Task: estimate the r²SCAN result for ScInGa2 (space group P4/mmm).
Answer: unscreened Drude ħω_p 6.47 eV, smallest principal value of unscreened ħω_p 6.23 eV, energy of the lowest plasmon mode 13.63 eV, localised surface plasmon Q factor (−ε_1/ε_2) for 633 nm light 0.42, solar absorptance α_s (opaque) 31 % and visible light transmittance of a 10 nm film 14 %

Task: estimate the r2SCAN+rVV10 result for Rb2U3Po6 (space group C2/m).
Answer: U 6d contribution to N(E_F) in states per eV per U atom 0.16, U 5f contribution to N(E_F) in states per eV per U atom 1.08 and Po 6p contribution to N(E_F) in states per eV per Po atom 0.15

Task: estimate the HSE result for Ba8Bi15PO48 (space group P312).
Answer: calculated band gap in the presence of spin-orbit coupling 2.33 eV

Q: What does HSE give for V2Al3 (space group C2/m) (+2% uniaxial strain along [001], other dimensions held)?
A: The calculated E_gap is 0.0 eV.

Q: What does r2SCAN+rVV10 give for cubic PtIn2(111) on a cubic Pb(111) substrate?
A: The work of separation (WoS) is 1.24 J m-2, the shortest film–substrate distance is 3.00 Å and the work function difference (PtIn2 minus Pb) is 0.51 eV.

Q: What does r2SCAN+rVV10 give for MgMnGa4Se8 (space group P-4)?
A: The total magnetic moment per atom is 0.0 μB/atom.

Q: What does r2SCAN+rVV10 give for FrCu2Cl3 (space group Cmcm)?
A: The ΔE(VB1–VB2) is 0.13 eV.

Q: What does r²SCAN give for Ti2MoRu (space group P4/mmm) (remark: metallic, and in good metals electrons carry most of the heat)?
A: The Pugh's ductility index (B/G) is 2.61, the longitudinal sound velocity is 6.17 km s⁻¹, the transverse speed of sound is 3.11 km s⁻¹, the Debye sound velocity v_D is 3.49 km s⁻¹, the T_Debye is 421 K and the minimum lattice thermal conductivity κ_min is 1.1 W/(m K).

Q: What does r²SCAN give for FeCoPd4 (space group P21/m)?
A: The total magnetic moment per atom is 1.1 μB/atom.

Q: What does HSE give for the (100) surface of ZrSnS4 (space group P21) (18.7 Å film)?
A: The surface electron affinity (EA) is 5.7 eV.

Q: What does r2SCAN+rVV10 give for C7H11MnN5O7 (space group P-1)?
A: The maximum spin moment within an atomic sphere is 4.18 μ_B.

Q: What does r²SCAN give for BaAg2GeS4 (space group I222)?
A: The refractive index for light polarized along the a axis is 2.509, the n (E ∥ b) is 2.445 and the n (E ∥ c) is 2.322.

Q: What does r2SCAN+rVV10 give for LiBeP (space group P4/nmm)?
A: The volume is 13 Å3/atom.
In the lab, LiBeP (P4/nmm) shows a volume of 13.15 Å³/atom (diffraction).

Q: What does r2SCAN+rVV10 give for RbSrBiBr6 (space group P-31c)?
A: The average net Bader charge per Rb atom is 0.86 e, the average net Bader charge per Sr atom is 1.59 e, the average net Bader charge per Bi atom is 1.55 e and the average net Bader charge per Br atom is -0.67 e.

Task: estimate the r²SCAN result for La2CoRuSi2 (space group P-4m2).
Answer: ε_2^inter(0.5 eV) 40, ε_2^inter(0.75 eV) 24, ε_2^inter(1 eV) 32, ε_2^inter(1.25 eV) 28, ε_2^inter(1.5 eV) 22 and ε_2^inter(2 eV) 17

Task: estimate the r²SCAN result for La3PdO6 (space group R-3) (at 600 K).
Answer: 50% thermal conductivity accumulation frequency 45 cm⁻¹ and 90% thermal conductivity accumulation frequency 140 cm⁻¹

Q: What does r2SCAN+rVV10 give for CaInSb (space group Cmcm)?
A: The electron occupation of the 5s subshell per indium atom is 1.1, the occupied In 5s band center relative to the Fermi level is -6.54 eV, the electron occupation of the 5p subshell per indium atom is 2.1, the electron occupation of the 5s subshell per antimony atom is 1.6, the occupied Sb 5s band center relative to the Fermi level is -9.69 eV and the electron occupation of the 5p subshell per antimony atom is 4.3.

Task: estimate the r²SCAN result for V4ReRu (space group P4/mmm).
Answer: DOS at the Fermi level (SOC included) 0.55 per eV per atom

Task: estimate the r2SCAN+rVV10 result for GaBi (space group C2/m).
Answer: electric field gradient V_zz at Ga -2.40 ×10²¹ V/m², Ga quadrupolar asymmetry parameter η_Q 0.02, absolute value of the nuclear quadrupole coupling constant of gallium 9.94 MHz, highest Ga NQR frequency 4.97 MHz, electric field gradient V_zz at Bi 15.4 ×10²¹ V/m² and Bi quadrupolar asymmetry parameter η_Q 0.76

Q: What does r²SCAN give for Gd5Ir2(001) (space group C2/c) (terminated by GdIr over Gd)?
A: The outward shift δz of outer Gd atoms with respect to mid-slab is -0.14 Å and the outward shift δz of outer Ir atoms with respect to mid-slab is -0.30 Å.

Q: What does r²SCAN give for Mg30CdZnO32 (space group P4/mmm) (at 600 K)?
A: The cubic anharmonicity of the forces at classical thermal amplitudes as a percentage of the harmonic term is 17 and the percentage contribution of four-phonon processes to the scattering of heat-carrying phonons is 7.

Task: estimate the r²SCAN result for Ti2FeCo3Ge2 (space group Pn-3m).
Answer: formation energy -0.4 eV/atom

Task: estimate the HSE result for La on Al's site next to Si on Al's site in alpha-Al2O3 (space group R-3c).
Answer: metastable (0/+) CTL above the VBM 7.51 eV, metastable (0/+) CTL below the CBM 0.60 eV, metastable (-/0) CTL above the VBM 6.31 eV, metastable (-/0) CTL below the CBM 1.80 eV, metastable (2-/-) CTL above the VBM 7.62 eV and metastable (2-/-) CTL below the CBM 0.49 eV

Q: What does r²SCAN give for Pd7PtAu4 (space group P-1)?
A: The total magnetic moment per atom is 0.1 μB/atom.